Sc4ZrAg [P4/mmm] was studied in DFT (r2SCAN), where its atomic volume equals 23.0 Å³/atom.
Within r2SCAN+rVV10, Cs2 Cu2 S4 Sn1 [Fddd] is found to have an atomic volume of 30.3 Å³/atom.
Within HSE06+D3, SrPb3S4 [Cmmm] is found to have an atomic volume of 25.6 Å³/atom.
ordered RuBr₂.₅Cl₀.₅ [Amm2] was studied in r2SCAN+rVV10, where its atomic volume equals 25.8 Å³/atom.
Ir1 Ni2 [P6̄m2] was studied in PET-OMat-S (machine-learned potential), where its atomic volume equals 12.4 Å³/atom.
Au1 In2 Na1 [Cmcm] was studied in DFT (r2SCAN), where its atomic volume equals 23.1 Å³/atom.
ScNiGe [Pnma] was studied in DFT (r2SCAN), where its atomic volume equals 15.4 Å³/atom.
MnFeTe4 [P2/m] was studied in r2SCAN+rVV10, where its atomic volume equals 25.4 Å³/atom.
Within DFT (r2SCAN), Na2 O7 Si2 Zn2 [Ama2] is found to have an atomic volume of 12.3 Å³/atom.
Within DFT (LDA), α-SnS [Pnma] (remark: doubtful: it relaxed to a cell whose proportions differ from the given one's by over 8%) is found to have an atomic volume of 22.7 Å³/atom. Experimentally, it has a volume of 24.54 Å³/atom (diffraction).
Within r2SCAN+rVV10, Ba2 P4 Si1 [Pnma] is found to have an atomic volume of 25.9 Å³/atom.
C1 F7 Ti1 [P2] was studied in r2SCAN+U+rVV10, where its atomic volume equals 13.2 Å³/atom.
Within DFT (r2SCAN), As1 C4 Li4 [P2₁/m] is found to have an atomic volume of 12.2 Å³/atom.
Within r2SCAN+rVV10, K2 Sb1 Te4 Tm1 [P2/m] is found to have an atomic volume of 34.6 Å³/atom.
Within r2SCAN+rVV10, Ag1 S2 Se6 Ta4 [C2/m] is found to have an atomic volume of 21.0 Å³/atom.
Ca3 S2 Se1 [P3̄m1] was studied in DFT (r2SCAN), where its atomic volume equals 24.2 Å³/atom.
Hf3 O8 Pb1 [Immm] (-2% biaxial strain in the (001) plane) was studied in SevenNet-0 (machine-learned potential), where its atomic volume equals 12.7 Å³/atom.
Bi1 Cu1 O1 Se1 [P4/nmm] (at 12 GPa) was studied in DFT (r2SCAN), where its atomic volume equals 15.5 Å³/atom.
Within AM05, B2 Nb1 W1 [Amm2] is found to have an atomic volume of 10.7 Å³/atom.
chalcopyrite AgAlS₂ [I4̄2d] was studied in PET-MAD-S 1.6 (machine-learned potential), where its atomic volume equals 21.3 Å³/atom. When AgAlS2 (I-42d) is measured, the volume is 20.80 Å³/atom (diffraction).
Within r2SCAN+rVV10, NiNb8PTe8 [Pba2] is found to have an atomic volume of 25.9 Å³/atom.
Cu1 Ir1 La2 O6 [C2/m] was studied in r2SCAN+U, where its atomic volume equals 12.6 Å³/atom.
ordered Ga₀.₄Al₀.₆P₀.₂As₀.₈ [Imm2] was studied in DFT (r2SCAN), where its atomic volume equals 22.3 Å³/atom.
Within hybrid DFT (HSE06), Sc3Pt2Au [P4/mmm] is found to have an atomic volume of 18.4 Å³/atom.
O40 Os1 Sn4 Ti15 [P1̄] was studied in r2SCANh, where its atomic volume equals 10.7 Å³/atom.
Within PET-OMAD-S (machine-learned potential), Al2 Bi2 Ca1 [R3̄m] is found to have an atomic volume of 29.8 Å³/atom.
Ba3ZrSn2O9 [P4/mmm] (at 3 GPa) was studied in rigid-ion Morse (force field), where its atomic volume equals 14.1 Å³/atom.
Within r2SCAN+rVV10, C₇H₆O₂ [P2₁/c] is found to have an atomic volume of 9.2 Å³/atom.
Within DFT (r2SCAN), Br1 Cl5 Cs1 In2 Y1 [P1] is found to have an atomic volume of 36.3 Å³/atom.
Within SevenNet-l3i5 (machine-learned potential), O12 Pb2 W2 Y2 Zn1 [R3̄] (+1% biaxial strain in the (0001) plane) is found to have an atomic volume of 13.4 Å³/atom.
ZnRuPt3 [P2/c] (2 + 2 superlattice) was studied in DFT (r2SCAN), where its atomic volume equals 14.7 Å³/atom.
Pt6 Si1 Y2 [R3̄m] was studied in DFT (r2SCAN), where its atomic volume equals 17.6 Å³/atom.